Computed values

Within DFT-PBEsol, TaNbC2 in P-6m2 is found to have a cell volume per atom of 11 A^3/atom. Within DFT-HSE06, sodium manganese fluoride (NaMnF4) in C2/m is found to have a cell volume per atom of 13 A^3/atom. When NaMnF4 (P21/c) is measured, the volume is 12.81 Å³/atom (diffraction). Within DFT-PBEsol, rock-salt FNa in Fm-3m (+1% equibiaxial strain in (001)) is found to have a cell volume per atom of 13 A^3/atom. In experiments on unstrained FNa (Fm-3m), the volume is 12.44 Å³/atom (303 K, diffraction). antifluorite Na2Te (pressurized to 4 GPa) was studied in DFT-PBEsol, where its cell volume per atom equals 28 A^3/atom. Experimentally, Na2Te (Fm-3m) at ambient pressure has a volume of 32.42 Å³/atom (diffraction).